Values from experiment

Task: give the experimental result for FeB (Pnma, Z = 4, powder X-ray diffraction).
Answer: unit cell volume 66 Å³